Computed values

Q: What does r²SCAN give for Zn3Mo (Pm-3m)?
A: The root-mean-square band velocity at EF is 6.19 10⁵ m/s, the plasma frequency for light polarized along a is 4.02 eV, the plasma frequency along the b axis is 4.02 eV and the plasma frequency ωp along c is 4.02 eV.

Q: What does r²SCAN give for NbRb2OF5 (I4mm)?
A: The Vzz(Rb) is 1.70 ×10²¹ V/m², the Rb-site field-gradient asymmetry parameter is 0.15, the magnitude of CQ(Rb) is 5.50 MHz, the highest-frequency Rb NQR line is 2.76 MHz, the Vzz(Nb) is -10.9 ×10²¹ V/m² and the Nb-site field-gradient asymmetry parameter is 0.00.

Task: estimate the r²SCAN result for Zn6Au5Ru (Cmmm).
Answer: ε″ (interband, 0.5 eV) 117, ε″ (interband, 0.75 eV) 74, ε″ (interband, 1 eV) 45, ε″ (interband, 1.25 eV) 27, ε″ (interband, 1.5 eV) 20 and ε″ (interband, 2 eV) 14

Task: estimate the r²SCAN0 result for orthorhombic SnCd2O4.
Answer: calculated VBM–CBM gap 3.3 eV

Q: What does r²SCAN give for Ca2Si5N8 (Cc)?
A: The n (E ∥ b) is 2.000, the refractive index n for polarisation along θ = 18° from z, φ = 0° from x is 2.018 and the refractive index n for polarisation along θ = 72° from z, φ = 180° from x is 2.024.

Q: What does r²SCAN+rVV10 give for C28H34 (P-1)?
A: The mean Bader charge on carbon atoms is -0.02 e and the mean Bader charge on hydrogen atoms is 0.02 e.

Q: What does r²SCAN give for Hg3Pd20P6 (Fm-3m)?
A: The bulk modulus B0 is 164 GPa.

Task: estimate the r²SCAN result for Y2O2CN2 (P-3m1) (600 K).
Answer: a-axis κph within one 100 nm crystallite 4.3 W/m-K, grain-interior phonon thermal conductivity parallel to b at 100 nm grain size 4.3 W/m-K and lattice thermal conductivity along the c axis within a single 100 nm grain 2.9 W/m-K

Q: What does HSE give for Al2Ge2O7 (C2/c)?
A: The calculated smallest valence-to-conduction band separation at the same k-point is 5.61 eV, the bandgap calculated with spin–orbit coupling (SOC) is 5.61 eV, the density ρ is 4.07 g/cm^3 and the energy relative to the most stable decomposition products is 12 meV atom⁻¹.

Task: estimate the revPBE+D3 result for chalcopyrite-type SnZnSb2.
Answer: length of lattice vector a 6.258 angstrom and unit-cell parameter c 12.585 angstrom
In the lab, it shows a = 6.28, c = 12.56 Å (chalcopyrite).

Q: What does r²SCAN give for Sn6Mg7La4 (C2/m)?
A: The net spin moment with SOC is 0.48 μB per formula unit.

Q: What does vdW-DF-cx give for CsTi3Bi5 (P6/mmm)?
A: The average volume per atom is 30 Å³ per atom.

Q: What does GAM give for Ti3La4O12 (R-3) (sheared by +5.4% between the [11-20] and [1-100] axes)?
A: The calculated smallest direct gap is 2.768 eV.
When unstrained Ti3La4O12 (R-3) is measured, the band gap is 3.95 eV (powder, diffuse reflectance onset).

Q: What does r²SCAN+rVV10 with HSE06 band edges give for Ag(Bi) in Bi2AgSe3Cl (P2_1/m) (crystallographic site 2e at (0.19, 0.25, 0.93), synthesis conditions most favoring the defect) (remark: further charges may be stable)?
A: The E_form (EF at midgap) is 0.60 eV.

Task: estimate the r²SCAN result for Ti3Ni2RhGa3 (P-62m).
Answer: bulk modulus B0 166 GPa

Q: What does r²SCAN give for a nearest-neighbor Al(Ge)–N(O) pair in rutile GeO2 (P4_2/mnm)?
A: The pairing energy for Al(Ge)^{-} + N(O)^{0} -> (Al(Ge)–N(O))^{-} (> 0 is attractive) is -0.22 eV and the pairing energy for Al(Ge)^{-} + N(O)^{-} -> (Al(Ge)–N(O))^{2-} (> 0 is attractive) is -0.99 eV.